First-principles data

We ran HSE (33% exact exchange) with PBEsol spin-orbit shift on CdTe doped to 10^19.2 atoms/cm³ with arsenic and to 10^19 atoms/cm³ with chlorine (grown at 1000 °C, anion share 0.3) and found that its acceptor ionization energy is 0.0821 eV.

When AlGaInSb3 (P3m1) is calculated with LDA (remark: doubtful: it includes the strain energy of another functional's geometry), the enthalpy of formation is -0.09 eV atom⁻¹.

We ran GGA-PBEsol on SeZn ((001)-plane biaxial strain: +1%) and found that its calculated energy band gap is 1.16 eV. Measurements on unstrained SeZn (F-43m) find a band gap of 2.8 eV (0 K).

We ran GGA-PBEsol on fluorite CdF2 ((001)-plane biaxial strain: +0.75%) and found that its lowest q = 0 optical phonon frequency ν_opt (minus sign if imaginary) is 210.3 cm-1, its mean phonon thermal conductivity κ_ph at a temperature of 300 K is 3.347 W/(m·K), its κ_L (⊥ c, 300 K) is 3.320 W/(m·K), its lattice contribution to the c-axis thermal conductivity at 300 K is 3.401 W/(m·K) and its directionally averaged lattice thermal conductivity at 300 K without isotope scattering is 3.353 W/(m·K). Measurements on unstrained CdF2 (Fm-3m) find a thermal conductivity of 4.4 W/(m K) (300 K, steady-state longitudinal heat flow).